DFT results

- CsZn4P3 (P4/mmm): r2SCAN meta-GGA volume 21.4 Å³/atom [experiment: volume 21.56 Å³/atom (200 K, diffraction)]
- hafnium zirconium molybdenum nitride (Hf$_2$ZrMo$_3$N$_6$) (P$\bar{6}$2m, #189): PET-OMat-S (machine-learned potential) volume 11.0 Å³/atom
- Hf$_3$TiC$_2$Te$_2$ (P$\bar{3}$m1, #164): SevenNet-l3i5 (machine-learned potential) volume 17.3 Å³/atom
- zinc-blende GaSb: r2SCAN+rVV10 volume 28.4 Å³/atom
- VRuIrGa intermetallic (F$\bar{4}$3m, #216): rSCAN volume 13.6 Å³/atom
- Ti$_2$CrIr$_2$CuGa$_2$ (P$\bar{4}$m2, #115): SevenNet-l3i5 (machine-learned potential) volume 14.0 Å³/atom
- ZnGe$_2$P$_2$ (C2, #5): r2SCAN+rVV10 volume 20.3 Å³/atom
- BaSc$_8$As$_5$Se$_5$ (P2/m, #10): r2SCAN meta-GGA volume 23.6 Å³/atom